Simulation summary

Q: What does r2SCAN give for tetragonal K2IrBr6?
A: The largest atomic moment is 0.51 μB, the magnetisation is 0.00 T and the lead of parallel spins over the best other order is -20 meV per magnetic atom.

Q: What does r2SCAN give for BaMnS4 [I-42d]?
A: The largest atomic moment is 4.01 μB, the magnetisation is 0.00 T and the lead of parallel spins over the best other order is -44 meV per magnetic atom.

Q: What does r2SCAN+rVV10 give for monoclinic Cs3PuO4(OH)2·3H2O [C2/c, #15] (remark: the magnetic order is undecided)?
A: The largest atomic moment is 0.94 μB and the magnetisation is 0.04 T.

Q: What does r2SCAN give for monoclinic Fe2Se3 [C2/m, #12]?
A: The largest atomic moment is 3.09 μB, the magnetisation is 0.00 T and the lead of parallel spins over the best other order is -354.9 meV per magnetic atom.

Q: What does r2SCAN give for tetragonal Rb4CoO2F3 [P4/nmm, #129]?
A: The largest atomic moment is 2.58 μB, the magnetisation is 0.00 T and the lead of parallel spins over the best other order is -131 meV per magnetic atom.

Q: What does r2SCAN+rVV10 give for Mn2MoCl7 [C2] (remark: the magnetic order is undecided)?
A: The largest atomic moment is 4.41 μB, the magnetisation is 0.36 T and the lead of parallel spins over the best other order is -40 meV per magnetic atom.

Q: What does r2SCAN+rVV10 give for Na2TcI6 [P-31m]?
A: The largest atomic moment is 2.23 μB, the magnetisation is 0.00 T and the lead of parallel spins over the best other order is -22 meV per magnetic atom.

Task: estimate the r2SCAN+U result for trigonal NaCuNiF6 [P-31c, #163] (remark: the magnetic order is undecided).
Answer: largest atomic moment 1.77 μB, magnetisation 0.00 T and lead of parallel spins over the best other order 0.0 meV per magnetic atom

Q: What does PBE give for NaBiMn2O6 [Ima2]?
A: The largest atomic moment is 2.12 μB, the magnetisation is 0.00 T, the size of the spin polarisation at Fermi level is 0.0 % and the lead of parallel spins over the best other order is -6.8 meV per magnetic atom.

Task: estimate the r2SCAN+rVV10 result for HgCr2O4 [Fd-3m] (remark: the magnetic order is undecided).
Answer: largest atomic moment 2.46 μB, magnetisation 0.86 T and lead of parallel spins over the best other order 0.0 meV per magnetic atom
Experimentally, HgCr2O4 (Fd-3m) has an ordered moment of 1.74 μB (for Cr, assuming a single magnetic phase, at a low temperature, by neutron diffraction, on a polycrystal).

Task: estimate the PBE result for YFeH3 [Pm-3m].
Answer: largest atomic moment 1.44 μB, magnetisation 0.00 T, size of the spin polarisation at Fermi level 0.0 % and lead of parallel spins over the best other order -113 meV per magnetic atom

Task: estimate the r2SCAN result for orthorhombic CrO2 [Pnma, #62].
Answer: largest atomic moment 1.80 μB, magnetisation 0.75 T, size of the spin polarisation at Fermi level 100 % and lead of parallel spins over the best other order 54 meV per magnetic atom
As measured, CrO2 (rutile, P42/mnm) has a saturation magnetisation of 0.647 T (293 K).

Q: What does r2SCAN give for orthorhombic LaGdAl2O6 [Pmn21, #31]?
A: The largest atomic moment is 6.88 μB, the magnetisation is 0.77 T and the lead of parallel spins over the best other order is 0.0 meV per magnetic atom.

Task: estimate the PBE result for tetragonal Cs2KCrCl5 [I4/mcm, #140].
Answer: largest atomic moment 3.18 μB, magnetisation 0.00 T and lead of parallel spins over the best other order -2.4 meV per magnetic atom

Q: What does r2SCAN+U give for monoclinic Na2Fe3O6 [C2/m, #12]?
A: The largest atomic moment is 3.95 μB, the magnetisation is 0.37 T and the lead of parallel spins over the best other order is -6 meV per magnetic atom.

Task: estimate the r2SCAN result for monoclinic Mn2(OH)3I [P21/m, #11].
Answer: largest atomic moment 4.21 μB, magnetisation 0.00 T and lead of parallel spins over the best other order -20 meV per magnetic atom